Simulation summary

L12 TiPd3 (space group Pm-3m); DFT-LDA; volume per atom 14.1 A^3/atom [experimental value: volume 13.94 Å³/atom (diffraction)]
α-PbO2 (space group Pbcn); r²SCAN; calculated band gap E_g 0.00 eV [experimental value: PbO2 (β, P42/mnm): optical gap 1.7 eV]
Sc4AsS2 (space group Cmcm), (130) surface; r²SCAN (remark: on (130), next to Sc); H2 dissociation barrier relative to the adsorbed molecule at the r2SCAN level 0.00 eV; r2SCAN energy of H2 fragments coadsorbed on neighboring sites -1.30 eV; H2 dissociation TS energy (r2SCAN) -0.30 eV
Tl2V5O13 (space group I4mm); r²SCAN+U; volume per atom 16.2 A^3/atom
orthorhombic Na3PtSb2 (space group Immm); r²SCAN+rVV10; mean atoms-in-molecules (AIM) charge on Na 0.81 e; mean atoms-in-molecules (AIM) charge on Pt -1.03 e; mean atoms-in-molecules (AIM) charge on Sb -0.70 e
triclinic Pb2Se5 (100) surface (space group P1), outermost layer 2 Se, subsurface Se, from the bulk band edges; HSE; surface electron affinity (EA) 4.76 eV
TiCuAl2 (space group P4/mmm); r²SCAN; nearest-neighbour Cu–Al distance 2.56 Å; nearest-neighbour Ti–Al distance 2.81 Å
hexagonal In3PtSn2Sr3 (space group P-62m), uniaxial [0001] strain of -1%; GGA-PBEsol; density of states within about 0.2 eV of the Fermi energy 0.383 states/eV per atom; strain-induced change in total energy 0.624 meV per atom; σ (uniaxial, tension positive) -0.766 GPa
orthorhombic Co2InTi2 (space group Immm); r²SCAN; mean atoms-in-molecules (AIM) charge on Ti 1.26 e; mean atoms-in-molecules (AIM) charge on Co -1.09 e; mean atoms-in-molecules (AIM) charge on In -0.35 e
trigonal Al2GaSb3 (space group P31m); r²SCAN; wavenumber of the lowest-lying optical phonon at the Brillouin zone centre (negative if imaginary) 48.23 cm^-1; mean phonon thermal conductivity κ_ph at a temperature of 300 K 36.02 W/m·K; phonon thermal conductivity perpendicular to the c-axis at room temperature 36.00 W/m·K; κ_L along the c axis at room temperature 36.06 W/m·K; average lattice thermal conductivity of the isotopically pure crystal at room temperature 36.76 W/m·K
a-Hf0.58Mg0.42O1.58; r²SCAN+rVV10 (remark: a learned potential made the glass); density ρ 7.498 g cm⁻³; Young's modulus 144.216 GPa; mean cationic coordination number ⟨CN⟩ 5.725; mean nearest-neighbour bond distance 2.074 Å; formation energy E_f -3.470 eV per atom
monoclinic Al2GeMgO6 (space group C2/c); r²SCAN; conduction-band effective mass 0.46 m0
chrysene (C18H12), under an applied pressure of 0.5 GPa; SCC-DFTB+LJ (tight binding) (remark: doubtful); conduction-band effective mass 7.44 m0
orthorhombic AlNi4Y (space group Cmmm); r²SCAN; plasma energy ħω_p along a 3.8 eV; ħω_p,b 4.0 eV; ω_p (E ∥ c) 4.1 eV
rhombohedral Sb3SrZn3 (space group R-3); HSE; calculated electronic band gap E_g with SOC included 0.00 eV
tetragonal As2CuGe (space group I-42d); r²SCAN; Drude plasma frequency 4.14 eV; rms Fermi velocity ⟨v_F²⟩^(1/2) 5.12 ×10⁵ m/s; electrical resistivity times electron MFP 16.8 ×10⁻¹⁶ Ω m²; ħω_p,min 4.05 eV; maximum plasma frequency 4.33 eV; figure of merit ρλ along the optimal transport axis 15.7 ×10⁻¹⁶ Ω m²